DFT results

When MnPaSeS2 (P21/m) is calculated with HSE06, the calculated VBM–CBM gap is 1.04 eV. We ran LDA on Cs2CuNbSe4 (Fddd) and found that its a-axis lattice constant is 5.656 Å, its lattice parameter b is 14.116 Å and its c-axis length is 24.488 Å. As measured, Cs2CuNbSe4 (Fddd) has a = 5.804, b = 14.486, c = 25.418 Å (293 K, X-ray diffraction, on the paper's own axes). We ran PBEsol on Mg5S4Te (I-4m2) ((001) biaxial strain, ε = +0.75%) and found that its wavenumber of the lowest-lying optical phonon at the Brillouin zone centre (negative if imaginary) is 48.84 cm^-1. We ran r²SCAN on CaAu2Sn2 (P4/nmm) and found that its electric field gradient (EFG) V_zz at calcium nuclei is 0.78 ×10²¹ V/m², its electric field gradient asymmetry η at the calcium nucleus is 0.00, its magnitude of C_Q(Ca) is 0.769 MHz and its highest zero-field quadrupole resonance frequency of the Ca nuclei is 0.165 MHz. We ran r²SCAN+rVV10 on MgHgCd2Se4 (I-42m) (calculated at 300 K) and found that its phonon frequency below which 50% of the heat is carried for a grain size of 100 nm is 37 cm^-1 and its phonon frequency below which 90% of the heat is carried for a grain size of 100 nm is 87 cm^-1. When Cs4K2SbAs (P-6m2) is calculated with r²SCAN+rVV10, the bulk elastic modulus is 13 GPa. We ran r²SCAN on cobalt(III) phosphate (Cmcm) and found that its bulk elastic modulus is 101 GPa. We ran r²SCAN on Sr6ZnIr2O12 (C2/m) and found that its electric field gradient (EFG) V_zz at zinc nuclei is -6.14 ×10²¹ V/m², its electric field gradient asymmetry η at the zinc nucleus is 0.02, its magnitude of C_Q(Zn) is 18.1 MHz and its highest zero-field quadrupole resonance frequency of the Zn nuclei is 5.43 MHz.